DFT results

At the TM level, Ti5Ga (space group Cmmm) shows a N(E) within ~0.4 eV of EF of 1.245 states/eV per atom.
According to r2SCAN+rVV10, K2Tb2ZrSe6 (space group C2/m) has a volume of 29.8 Å³/atom.
According to r2SCAN + SOC, Tl₂SnAs₂S₆ (space group P-3) (remark: The undoped crystal's own electrons and holes change the coefficient by 10 μV/K or more up to 10¹⁸ per cm³ at 900 K, and the second set's often at heavier doping and lower temperature too. Those values hang on the gap, and on giving electrons and holes the same relaxation time. r2SCAN usually makes a gap too narrow. HSE06 gives these bands a gap of 1.64 eV) has an intrinsic carrier concentration ni at T = 900 K of 7.7e+16 cm⁻³.
According to r2SCAN+rVV10, amorphous lanthanum zirconium oxynitride (Zr/(La+Zr) = 0.5, N/(N+O) = 0.3) (remark: a learned potential made the glass; this method failed its lab check; its conductivities tend to be low) has an Allen-Feldman thermal conductivity at 100 K of 0.411 W/m-K, an Allen-Feldman thermal conductivity at 150 K of 0.555 W/m-K, an Allen-Feldman thermal conductivity at 200 K of 0.654 W/m-K, an Allen-Feldman thermal conductivity at 250 K of 0.721 W/m-K, an Allen-Feldman thermal conductivity at 400 K of 0.822 W/m-K and an Allen-Feldman thermal conductivity at 500 K of 0.851 W/m-K.
According to r2SCAN, AgScF₄ (space group P2₁/c) has an electron effective mass along b of 0.63 m_0, a me* (13° from [101]) of 0.64 m_0 and a me* (16° from [10−1]) of 0.69 m_0.
Experimentally, La2NiMnO6 (P21/c) has a saturation moment per atom of 0.496 μB (double perovskite, ceramic, low temperature). According to r2SCAN+U, double perovskite lanthanum nickel manganite (space group P2₁/c) has a magnetic moment of 0.50 μB per atom.
At the r2SCAN level, Rb₃VO(CO₃)(O₂)₂ (space group Cm) shows a max. EO coefficient rij of 5.77 pm/V, a (n³r)_max of 24.0 pm/V and a largest n³r divided by the dielectric constant along the field of 3.19 pm/V.
At the r2SCAN level, SrAs₂ (space group P2₁/m) shows a formation energy of -0.91 eV/atom.
At the r2SCAN + SOC level, CrRu₆Ga₅ (space group Cmmm) shows a magneto-crystalline anisotropy energy density K_MCA of 0.17 MJ/m³, a magnetic anisotropy energy (MAE) of 0.17 meV per magnetic atom and a spin-only magnetisation of 0.07 T.
According to r2SCAN, the (10-11) surface of Y6RuO12 (space group R-3) (ending in O over YO) has a Δz of surface O (positive away from the slab center) of 0.06 Å.
Experiment gives Na3SbSe3 (P213) a highest zone-centre phonon of 214 cm⁻¹ (powder, FT-Raman). According to r2SCAN+rVV10, Na₃SbSe₃ (space group P2₁3) (remark: without LO-TO splitting) has a maximum zone-center phonon frequency (no LO-TO splitting) of 227 1/cm.
At the r2SCAN level, Ruddlesden-Popper Sr₂NdMn₂O₇ shows a formation energy of -2.87 eV/atom.
According to HSE06, C8H7Br3N2O3 (space group P-1) has a computed band gap of 4.09 eV.
At the SevenNet-0 (machine-learned potential) level, Li₂ScBO₄ (space group I-4) shows a wavenumber of the lowest-lying optical phonon at the Brillouin zone centre (negative if imaginary) of 172.7 1/cm.
According to r2SCAN, Sr₂PdSi₃ (space group P6/mmm) has a color coordinate L* of 68, an a* coordinate in CIELAB color space of -7, a yellowness (b*) of 3 and a chroma (C*ab) of 8.
According to r2SCAN, HfZr₅N₄ (space group C2/m) has a density ρ of 7.93 g/cm3, an energy relative to competing phases of 52 meV/atom, a cohesive energy (E_coh) of 6.96 eV/atom and a DOS(EF) of 0.48 per eV per atom.
According to r2SCAN, Ag₂AuZnGa (space group P2₁/m) has a N(EF) of 0.27 per eV per atom.
According to PBEsol, MgHg₂ZnTe₄ (space group Pmm2) (ε_[001] = -2%, uniaxial) has a volume of 32.4 Å³/atom.
According to r2SCAN+rVV10 shifted to the HSE06 gap, C₉H₉NNaO₇PS (space group P-1) has a direct-transition absorption onset at α = 1 × 10⁴ cm⁻¹ of 2.78 eV, a computed absorption edge offset above Eg of 0.01 eV, a direct-transition absorption onset at α = 10 × 10⁴ cm⁻¹ of 3.32 eV, a direct-transition absorption coefficient α(589 nm) of 0.00 per μm and an ideal solar cell efficiency for a 0.5 μm thick absorber with direct absorption only of 7.4 %.
According to HISS, CuBiHfS₄ (space group Imma) has a computed widest band gap in the vicinity of the Fermi level of 1.561 eV and a computed HOMO-LUMO energy gap ΔEHL of 1.561 eV.
At the MS2 level, Hg₂Zn₂SSe₃ (space group R3m) (remark: doubtful: it includes the strain energy of another functional's geometry) shows a formation energy of -0.38 eV/atom.
According to r2SCAN, Ir₂CuGa₂ (space group P4/mbm) has a number of 5d electrons per iridium atom in filled states of 8.1, a centroid of the occupied Ir 5d PDOS (EF = 0) of -2.89 eV, a number of 3d electrons per copper atom in filled states of 9.7, a centroid of the occupied Cu 3d PDOS (EF = 0) of -2.25 eV, a number of 4s electrons per gallium atom in filled states of 1.1 and a centroid of the occupied Ga 4s PDOS (EF = 0) of -7.53 eV.
At the r2SCAN level, Ti₂Nb₅ (space group I4/mmm) shows a main component Vzz of the EFG tensor at Ti of -0.16 ×10²¹ V/m², an asymmetry parameter of the electric field gradient at Ti of 0.22, a modulus of the titanium nuclear quadrupole coupling e²Qq/h of 0.982 MHz and a Ti NQR frequency ν_NQR (highest line) of 0.209 MHz.
At the HSE06 level, RbCdCl₂Br (space group P4/mmm) shows a density ρ of 3.797 g/cm3, a mean nearest-neighbour distance of 2.869 Å, a lattice parameter along the a axis of 5.244 Å, a c lattice constant of 5.545 Å and an average distance from the Rb site to its 12 nearest neighbors of 3.780 Å.